Calculations on hexagonal niobium diboride with r2SCAN yield an atomic volume of 9.2 A^3/atom.

With DD-r2SCANH with spin-orbit coupling, we obtain for Tl3BO3 (P63/m) a difference between the lowest direct and fundamental band gaps (E$_{dir}$ − E$_g$) in DD-r2SCANH of 0.16 eV.

Experimentally, unstrained TiB2 (P6/mmm) has a volume of 8.55 Å³/atom (diffraction). Calculations on hexagonal titanium diboride (-3% isotropic strain within the (0001) plane) with PBEsol yield an atomic volume of 8.0 A^3/atom.

Experiment gives IrSi (Pnma) a volume of 13.99 Å³/atom (diffraction). With r2SCAN, we obtain for MnP-type iridium monosilicide (Pnma, no. 62) an atomic volume of 14.1 A^3/atom.

With optB86b-vdW, we obtain for CaSb2S4 (R-3m) an atomic volume of 24.1 A^3/atom.

With r2SCAN, we obtain for Sr2Hg3Pb (P3m1) a net magnetization of 0.00 μB/atom.

With r2SCAN, we obtain for Ti2Ir (I4/mmm) a theoretical E$_{gap}$ of 0.00 eV.

Calculations on BGa$_3$P$_4$ (P$\bar{4}$3m, no. 215) with PET-OMAD-S (machine-learned potential) yield a shear modulus (VRH average) of 52.93 GPa, a Young's modulus (Voigt–Reuss–Hill average) of 134.2 GPa, a highest Γ-point phonon frequency of the simulation cell of 580.2 cm-1, an alloy formation enthalpy from the F$\bar{4}$3m parent compounds BP and GaP of 123.0 meV per atom, a ν$_H$ of 0.268 and an empirically predicted hardness H$_V$ of 7.993 GPa.

Experiment gives TiAl (phase not stated) at ambient pressure a resistivity of 48.5 μΩ cm (fused sample). With r2SCAN, we obtain for L10 titanium monoaluminide (at 10 gigapascals) a lowest ω$_{opt}$(Γ) (< 0 if imaginary) of 305.6 cm-1, a ρ$_{ph}$(300 K) in the ab plane of 12.52 micro-ohm cm, a phonon resistivity ρ$_{ph}$ parallel to c at T = 300 K of 22.72 micro-ohm cm, an electron-phonon interaction constant lambda of 0.380 and a mean free path of electrons at 300 K of 6.764 nm.

As measured, GeO2 (P42/mnm) has a volume of 9.20 Å³/atom (diffraction). With PET-MAD-S 1.6 (machine-learned potential), we obtain for cristobalite-type germanium(IV) oxide (P4$_1$2$_1$2, no. 92) an atomic volume of 14.7 A^3/atom.

Experiment gives FeSSb (P21/c) a density of 6.72 g/cm³ (gudmundite). With r2SCAN, we obtain for arsenopyrite-type FeSSb a ρ of 7.05 g/cm3, an energy relative to competing phases of 114 meV per atom and an E$_{coh}$ of 3.64 eV atom⁻¹.

Calculations on polonium(IV) iodide (C2/c, no. 15) with HSE06 yield a theoretical minimum direct band gap of 2.26 eV.

Measurements on RbF (Fm-3m) find a highest zone-centre phonon of 156 cm⁻¹ (far-infrared reflection). With PBE, we obtain for rock salt rubidium fluoride (remark: without LO-TO splitting) a highest Γ-point phonon frequency of 134 cm-1.

Calculations on Au$_4$Te$_4$Ti (P$\bar{4}$3m, no. 215) with r2SCAN+rVV10 yield a ΔE$_f$ of -0.18 eV atom⁻¹.

With PBEsol, we obtain for As$_2$Ga$_5$P$_2$Sb(100) (Imm2, no. 44) (thickness t = 8.0 Å) a conduction band minimum below the vacuum level of 4.10 eV.

With r2SCAN+D3(BJ), we obtain for a sheet of TaIrTe4 (Pmn21) (1 layer) a cleavage energy E$_{cl}$ of 0.43 J/m^2.